Simulation summary

When CBrN [Pmmn] is calculated with rVV10 (remark: without LO-TO splitting), the top zone-centre optical mode is 2163 cm^-1. When it is measured, the highest zone-centre phonon is 2190 cm⁻¹ (polycrystal, 78 K, Raman).

We ran HSE06 on Heusler TaCo<sub>2</sub>Al (under biaxial strain of -2.25% in the (001) plane) (remark: without LO-TO splitting) and found that its top zone-centre optical mode is 340 cm^-1.